At the DFT (r2SCAN) level, Co8Y3CaP8 (P4/mmm) shows a ΔHf of -0.99 eV per atom.

At the hybrid DFT (HSE06) level, Nb2Au (I4/mcm) (remark: doubtful: it includes the strain energy of another functional's geometry) shows a ΔHf of 0.12 eV per atom.

At the DFT (r2SCAN) level, Rh10SnPb (Cmmm) (1 + 1 superlattice) shows a ΔHf of -0.05 eV per atom.

At the DFT-LDA level, In5FeY3 (P-62m) (remark: not the ground state; doubtful: it includes the strain energy of another functional's geometry) shows a ΔHf of -0.46 eV per atom.

According to HSEsol, InGaTe2 (I4/mcm) has a ΔHf of -0.35 eV per atom.

According to hybrid DFT (HSE06), Sc2Y2BaLi2Te6 (R-3m) has a ΔHf of -1.39 eV per atom.

At the PET-OMATPES (a learned potential that was trained on r2SCAN), at its own relaxed structure and not DFT's level, alpha-bismuth telluride shows a ΔHf of -0.29 eV per atom. Measurements on it find a formation enthalpy of -79.21 kJ/mol (powder, 298 K, EMF of concentration cells).

According to DFT (PBEsol), Ga2AlP2Sb (Cm) has a ΔHf of -0.31 eV per atom.